At the DFT (r2SCAN) level, Sc8RuGa2 (C2/m) shows a Ga 4p orbital occupancy per atom of 2.9 and a gallium 4p band centre (filled states only, Fermi level at zero) of -2.09 eV.
According to hybrid DFT (HSE06), an Y-on-Hf substitution neighboring a Si-on-Hf substitution in o-hafnium(IV) oxide (No. 29) has a (0/-1) CTL above the VBM of 1.04 eV, a (0/-1) CTL below the CBM of 5.04 eV, a (-1/-3) CTL above the VBM of 5.23 eV and a (-1/-3) CTL below the CBM of 0.86 eV.
At the DFT (r2SCAN) level, Na17Ba14CaN6 (P-1) shows a G of 3.9 GPa, a tensile modulus of 10.1 GPa, a Poisson's coefficient ν of 0.31, a theoretical density of 2.58 g/cc, a bulk modulus −V(∂P/∂V) of 8.7 GPa and an elastic anisotropy index Aᵁ of 0.74.
According to r2SCAN+rVV10, AgAlSiTe4 (I-4) has an elastic constant C11 of 50.8 GPa, an elastic constant C12 of 22.7 GPa, an elastic constant C13 of 29.6 GPa, an elastic constant C33 of 51.8 GPa, an elastic constant C44 of 27.2 GPa and an elastic constant C66 of 25.8 GPa.
According to DFT (r2SCAN), hexagonal CaLaNi4Si2 (No. 187) has a principal component of the electric field gradient at the calcium site of -3.49 ×10²¹ V/m², a quadrupole asymmetry parameter for calcium of 0.00, a Ca NQCC (absolute value) of 3.44 MHz, a highest ν_NQR(Ca) of 0.737 MHz, a principal component of the electric field gradient at the lanthanum site of -19.8 ×10²¹ V/m² and a quadrupole asymmetry parameter for lanthanum of 0.00.
According to hybrid DFT (HSE06), tetragonal Nb6VPt(100) (No. 139) (4.6 Å thick film) has a workfunction of 4.3 eV.
According to r2SCAN+rVV10, monoclinic C16H14CdN6 (No. 14) has a formation energy of 0.0 eV per atom.
At the hybrid DFT (HSE06) level, hexagonal NaSrP (No. 189) shows a calculated band-gap energy of 2.0 eV.
According to r2SCAN + spin-orbit coupling, spinel ZnCr2Se4 has a Cr orbital moment for magnetization along the a axis of -0.004 μB and a Se orbital moment for magnetization along the a axis of 0.002 μB.
At the DFT (r2SCAN) level, SrPdGa6 (P4/mmm) shows a width of the photon-energy range with hyperbolic dispersion of 0.00 eV and an average interband ε₂ between 800 and 2500 nm of 34.
According to DFT (r2SCAN), AgCNH2S2 (I-42d) has a principal component of the electric field gradient at the silver site of -3.77 ×10²¹ V/m², a quadrupole asymmetry parameter for silver of 0.18, a principal component of the electric field gradient at the carbon site of 3.16 ×10²¹ V/m², a quadrupole asymmetry parameter for carbon of 0.01, a principal component of the electric field gradient at the nitrogen site of -5.55 ×10²¹ V/m² and a quadrupole asymmetry parameter for nitrogen of 0.43.
At the r2SCAN+rVV10 level, monoclinic CsAgPaTe3 (No. 11) shows an electron effective mass along b of 12 mₑ.
At the DFT (r2SCAN) level, orthorhombic CaGdCuSe2S (No. 63) shows an average Bader volume per Ca atom of 14.3 Å³, an average Bader volume per Gd atom of 16.5 Å³, an average Bader volume per Cu atom of 13.9 Å³, an average Bader volume per Se atom of 31.7 Å³ and an average Bader volume per S atom of 26.4 Å³.
At the AM05 level, rhombohedral Mo6Al7 (No. 166) (+2% uniaxial deformation along [0001]) shows a density of states N(E) averaged over approximately E_F ± 0.4 eV of 0.591 states/eV per atom.
At the DFT (r2SCAN) level, tetragonal TaW4Si10 (No. 139) shows a Fermi-level density of states of 0.14 per eV per atom.
According to DFT (r2SCAN), Os-189 Moessbauer spectrometry of cubic Ho3Os4Ge13 (No. 223) has an isomer shift δ at the Os site referred to the iridium-189 source of 0.33 mm/s.
Experiment gives ZrNi (amorphous) a resistivity of 184 μΩ cm (metallic glass). At the DFT (r2SCAN) level, B33 ZrNi (No. 63) shows an intrinsic resistivity at 300 K of 25 μΩ-cm.
According to DFT (PBEsol), HfMo2Si6 (C222) (remark: without LO-TO splitting) has an ω_max(Γ) of 414 cm⁻¹.
According to hybrid DFT (HSE06), holes in SmMgIn (P-62m) has a thermopower at 300 K for a doping level of 1e+18 cm⁻³ of -11 uV/K, a thermopower at 300 K for a doping level of 1e+19 cm⁻³ of -11 uV/K, a thermopower at 300 K for a doping level of 1e+20 cm⁻³ of -10 uV/K and a thermopower at 300 K for a doping level of 1e+21 cm⁻³ of 19 uV/K.
When C8H6O4 (P21/c) is measured, the volume is 9.52 Å³/atom (173 K, diffraction). At the r2SCAN+rVV10 level, C8H6O4 (P21/c) shows a cell volume per atom of 9 Å^3/atom.
According to DFT (r2SCAN), monoclinic LaFeZn11 (No. 12) has a principal component of the electric field gradient at the lanthanum site of 7.51 ×10²¹ V/m², a quadrupole asymmetry parameter for lanthanum of 0.72, a La NQCC (absolute value) of 37.4 MHz, a highest ν_NQR(La) of 7.58 MHz, a principal component of the electric field gradient at the iron site of -3.48 ×10²¹ V/m² and a quadrupole asymmetry parameter for iron of 0.39.
According to TM, scheelite-type RbO4I(001) (12.9 Å thick film) has a surface electron affinity of 4.5 eV.
At the hybrid DFT (HSE06) level, trigonal RbCoTeO6 (No. 149) shows a size of the largest magnetic moment inside any cobalt atomic sphere of 1.70 μB.
At the DFT (r2SCAN) level, monoclinic Y2Sc3S6 (No. 12) shows a L* value of 39, an a* coordinate in CIELAB color space of 30, a b* value of 2 and a chroma (C*_ab) of 31.